Computed values

Crystal, Symmetry, System, Functional, Remark, Calculated smallest direct gap [eV], measured
rhombohedral Mg2SeTe, R3m, -, r²SCAN0, -, 3.583, -
monoclinic Pb4SSeTe2, C2/m, -, DFT (r2SCAN), -, 0.907, -
rhombohedral Na2TlInF6, R3, +4.5% shear strain between [0001] and [11-20], CAM-B3LYP, -, 8.447, -
BaSn2I6, R-3m, -, HISS, -, 2.759, -
rhombohedral Li2MgZnN2, R3m, +1.5% shear strain between [11-20] and [1-100], hybrid DFT (HSE06), -, 2.613, -
rhombohedral ScAsO3, R3m, on the lattice of YAsO3, DD-RSH-CAM+SOC, -, 6.737, -
chalcopyrite ZnGeAs2, -, -, hybrid DFT (HSE06), -, 1.068, band gap = 1.15 eV
tetragonal NaBa4CuC2O10, I-42m, at 3 GPa, DFT (LDA), -, 1.756, -
TiSi3O8, Pmmm, -, DD-r²SCANH, -, 3.695, -
tetragonal Ba2BeN2, I4/mmm, "+1.5% uniaxial strain along [100], other dimensions held", DD-RSH-CAM+SOC, -, 2.119, -
rhombohedral Mg4ZnTe5, R3m, -, hybrid DFT (HSE06), -, 2.514, -
CsBrF, I4/mmm, -, DFT (r2SCAN), -, 2.952, -
orthorhombic Cd3CaO4, Cmmm, -0.5% biaxial strain in the (001) plane, B1WC, -, 1.362, -
triclinic Cd8Mg2SeSTe8, P1, -, DFT-PBEsol, -, 0.828, -
cubic TiFe2Si, Fm-3m, -, HSEsol, -, 2.036, "TiFe2Si (full Heusler L2_1, Fm-3m): band gap = 0.4 eV (film, 300 K, optical absorption)"
C20H28O4, P-1, -, HSE06+D3, -, 3.908, -
triclinic H3CdSI3, P1, -, rVV10, -, 1.892, -
rhombohedral SrTiO3, R-3, -, hybrid DFT (HSE06), -, 5.415, "SrTiO3 (cubic perovskite): smallest direct gap = 3.75 eV (298 K, Gamma-Gamma)"
orthorhombic RbH2I, Pmmn, on the lattice of CsH2I, PBEsol+D3(BJ), -, 4.261, -
rhombohedral ThOI2, R3m, -, HSE06+D3(BJ), -, 2.405, -
tetragonal HfZr2TiO8, P-42m, +0.5% biaxial strain in the (100) plane, RS-DDH, -, 5.415, -
Hf2CN4, P-3m1, "+2% uniaxial strain along [0001], other dimensions held", DD-PBE0, -, 3.896, -
orthorhombic CdHgSSe, Ima2, +1% biaxial strain in the (001) plane, DFT (r2SCAN), -, 0.261, -
tetragonal Pb2TiO4, I4/mmm, at 6 GPa, hybrid DFT (HSE06), -, 2.644, -
rhombohedral GaAl3N4, R-3m, -, hybrid DFT (HSE06), -, 5.357, "Al0.75Ga0.25N (alloy, wurtzite, P63mc): band gap = 5.25 eV (film, 300 K, deep-UV photoluminescence)"
cubic TaRu2In, Fm-3m, -, hybrid DFT (HSE06), doubtful, 0.462, -
Cd2BiSbO6, R-3, -, hybrid DFT (HSE06), -, 3.892, -
rhombohedral Mg5Zn2Se3Te4, R3m, -, hybrid DFT (HSE06), -, 2.287, -
orthorhombic NaNCO, Cmcm, -, GW (G₀W₀@PBE), -, 8.138, -
monoclinic CsK2TlCl4, P2/m, -, r²SCAN+D4, -, 4.565, -
Cl, Cmce, -, rev-vdW-DF2, -, 2.169, -
cubic CaSiO3 perovskite, Pm-3m, -, r²SCAN+D3(BJ)-ATM, -, 6.076, -